DFT results

Crystal & Symmetry & experiment & Method & Result \\
\hline
YbRu & Pm-3m, #221 & - & r2SCAN meta-GGA & plasma energy ħω_p 6.43 eV; rms Fermi velocity ⟨v_F²⟩^(1/2) 4.41 ×10⁵ m/s; resistivity–mean free path product (ρλ) 6.94 ×10⁻¹⁶ Ω m² \\
YFe4B4 & P42/n & - & r2SCAN meta-GGA & plasma energy ħω_p 1.18 eV; rms Fermi velocity ⟨v_F²⟩^(1/2) 1.24 ×10⁵ m/s; resistivity–mean free path product (ρλ) 46.9 ×10⁻¹⁶ Ω m²; minimum plasma frequency 1.12 eV; maximum plasma frequency 1.31 eV; ρλ along the most favorable axis 42.2 ×10⁻¹⁶ Ω m² \\
CaNi2As2 & I4/mmm & plasma energy 4.34 eV (single crystal, in the basal plane, 300 K, ab-plane reflectance) & r2SCAN meta-GGA & plasma energy ħω_p 4.74 eV; rms Fermi velocity ⟨v_F²⟩^(1/2) 5.53 ×10⁵ m/s; resistivity–mean free path product (ρλ) 12.4 ×10⁻¹⁶ Ω m²; minimum plasma frequency 4.30 eV; maximum plasma frequency 5.51 eV; ρλ along the most favorable axis 9.70 ×10⁻¹⁶ Ω m² \\
CoIr5 & C2/m & - & r2SCAN meta-GGA & plasma energy ħω_p 5.65 eV; rms Fermi velocity ⟨v_F²⟩^(1/2) 4.28 ×10⁵ m/s; resistivity–mean free path product (ρλ) 7.30 ×10⁻¹⁶ Ω m²; minimum plasma frequency 4.21 eV; maximum plasma frequency 7.33 eV; ρλ along the most favorable axis 4.70 ×10⁻¹⁶ Ω m² \\
YMo$_{2}$Fe$_{5}$Co$_{5}$ & P-1, #2 & - & r2SCAN meta-GGA & plasma energy ħω_p 2.47 eV; rms Fermi velocity ⟨v_F²⟩^(1/2) 1.98 ×10⁵ m/s; resistivity–mean free path product (ρλ) 18.6 ×10⁻¹⁶ Ω m²; minimum plasma frequency 2.33 eV; maximum plasma frequency 2.56 eV; ρλ along the most favorable axis 16.8 ×10⁻¹⁶ Ω m² \\
NbInSb & Fddd & - & r2SCAN meta-GGA & plasma energy ħω_p 2.10 eV; rms Fermi velocity ⟨v_F²⟩^(1/2) 2.84 ×10⁵ m/s; resistivity–mean free path product (ρλ) 34.9 ×10⁻¹⁶ Ω m²; minimum plasma frequency 1.65 eV; maximum plasma frequency 2.39 eV; ρλ along the most favorable axis 27.1 ×10⁻¹⁶ Ω m² \\
La$_{2}$IrSn$_{4}$ & Amm2, #38 & - & r2SCAN meta-GGA & plasma energy ħω_p 3.28 eV; rms Fermi velocity ⟨v_F²⟩^(1/2) 4.71 ×10⁵ m/s; resistivity–mean free path product (ρλ) 23.0 ×10⁻¹⁶ Ω m²; minimum plasma frequency 2.03 eV; maximum plasma frequency 3.86 eV; ρλ along the most favorable axis 16.7 ×10⁻¹⁶ Ω m² \\
Ta$_{6}$SnSb & Pm-3, #200 & - & r2SCAN meta-GGA & plasma energy ħω_p 3.30 eV; rms Fermi velocity ⟨v_F²⟩^(1/2) 3.32 ×10⁵ m/s; resistivity–mean free path product (ρλ) 16.7 ×10⁻¹⁶ Ω m² \\
TiCo$_{4}$Ge$_{6}$ & I-42m, #121 & - & r2SCAN meta-GGA & plasma energy ħω_p 2.66 eV; rms Fermi velocity ⟨v_F²⟩^(1/2) 2.89 ×10⁵ m/s; resistivity–mean free path product (ρλ) 21.6 ×10⁻¹⁶ Ω m²; minimum plasma frequency 2.25 eV; maximum plasma frequency 3.34 eV; ρλ along the most favorable axis 14.8 ×10⁻¹⁶ Ω m² \\
NbV4Cr5 & P4/mmm & - & r2SCAN meta-GGA & plasma energy ħω_p 4.81 eV; rms Fermi velocity ⟨v_F²⟩^(1/2) 3.48 ×10⁵ m/s; resistivity–mean free path product (ρλ) 8.03 ×10⁻¹⁶ Ω m²; minimum plasma frequency 2.66 eV; maximum plasma frequency 5.58 eV; ρλ along the most favorable axis 5.92 ×10⁻¹⁶ Ω m² \\
Ca7Ni4Sn13 & P4/m & - & r2SCAN meta-GGA & plasma energy ħω_p 2.64 eV; rms Fermi velocity ⟨v_F²⟩^(1/2) 3.77 ×10⁵ m/s; resistivity–mean free path product (ρλ) 28.9 ×10⁻¹⁶ Ω m²; minimum plasma frequency 1.97 eV; maximum plasma frequency 3.62 eV; ρλ along the most favorable axis 16.3 ×10⁻¹⁶ Ω m² \\
Sc$_{2}$ZrGa$_{6}$ & P6/mmm, #191 & - & r2SCAN meta-GGA & plasma energy ħω_p 4.55 eV; rms Fermi velocity ⟨v_F²⟩^(1/2) 6.78 ×10⁵ m/s; resistivity–mean free path product (ρλ) 16.4 ×10⁻¹⁶ Ω m²; minimum plasma frequency 3.63 eV; maximum plasma frequency 5.97 eV; ρλ along the most favorable axis 9.74 ×10⁻¹⁶ Ω m² \\